HSE06, changed by as much as spin-orbit coupling changes PBE's predicts that ThTeF2 [Pmmn, no. 59] (gap: HSE06, wavelength: 589, thickness: 500) has a calculated band gap with spin-orbit coupling of 1.84 eV.
vdW-DF3-opt2 gives SrGe2As2 [R-3m] a density of 5.28 g/cm³ and a states at Fermi level of 0.03 per eV per atom.
GGA-PBEsol predicts that tantalum tungsten molybdenum carbide (TaWMoC2) [R3m, no. 160] has a volume of 11.8 Å³ per atom.
r2SCAN+U predicts that strontium cobalt oxide (Sr3CoO5) [P-3, no. 147] has a largest atomic moment of 2.96 μB, a magnetisation of 0.00 T and a lead of parallel spins over the best other order of -7 meV per magnetic atom.
GGA-PBE gives Y2RuIrGa2 intermetallic [Pmc2_1, no. 26] a density of 8.79 g/cm³, an energy above competing phases of 4 meV/atom, a cohesive energy of 5.31 eV/atom and a states at Fermi level of 0.74 per eV per atom.
r2SCAN+rVV10 predicts that ScTeCl [Pmmn, no. 59] has a density of 4.02 g/cm³, an energy above competing phases of 43 meV/atom and a cohesive energy of 4.53 eV/atom.
In experiments on CrTe (P63/mmc), the volume is 21.31 Å³/atom (diffraction). GGA-PBE gives NiAs-type CrTe [P63/mmc] a volume of 23.0 Å³ per atom.
r²SCAN gives NaBi3O4Br2 [Amm2] a volume of 19.7 Å³ per atom.
HSE gives LuIrTeO6 [P312, no. 149] a calculated band gap of 2.97 eV.
r²SCAN gives Ba2GdTaO6 [I4/m] a density of 7.66 g/cm³, an energy above competing phases of -71 meV/atom and a cohesive energy of 6.74 eV/atom.
GGA-PBE predicts that NpPdPb intermetallic [P6_3/mmc, no. 194] has a volume of 22.0 Å³ per atom.
In the lab, NaOH (Cmcm) shows a density of 2.03 g/cm³ and a cohesive energy of 999.75 kJ/mol, or 3.4539 eV per atom (298 K). r²SCAN predicts that NaOH [P21] has a density of 2.25 g/cm³, an energy above competing phases of -136 meV/atom and a cohesive energy of 3.52 eV/atom.
GGA-PBE predicts that potassium copper manganese sulfide (KCuMn3S4) [Ima2, no. 46] (nonmagnetic calculation) has a volume of 20.5 Å³ per atom.
r2SCAN+rVV10 gives B5Se9Cl3 [P1] a density of 3.41 g/cm³ and a cohesive energy of 3.87 eV/atom.
r²SCAN gives Sc2CSe [R-3m] a density of 4.60 g/cm³, an energy above competing phases of 7 meV/atom, a cohesive energy of 5.93 eV/atom and a states at Fermi level of 0.05 per eV per atom.
Experiment gives TiN (Fm-3m) a volume of 9.51 Å³/atom (diffraction). GGA-PBEsol gives rock-salt TiN [Fm-3m] a volume of 9.3 Å³ per atom.